{"formula": "HfS2Br2", "sg": "C2/m, monoclinic", "case": "+3% biaxial strain in the (001) plane", "xc": "HSE06+D3", "distance from S to its farthest first-shell neighbor [Å]": 2.048, "ε_zz (z normal to the (001) plane) [%]": -1.206}
{"formula": "zinc cobaltite", "sg": "Fd-3m, cubic", "case": "on the r2SCAN+U structure", "xc": "DD-RSH-CAM with spin-orbit coupling", "computed E_g^dir [eV]": 6.11, "measured": "ZnCo2O4 (Fd-3m): optical gap = 2.26 eV (film, optical transmission)"}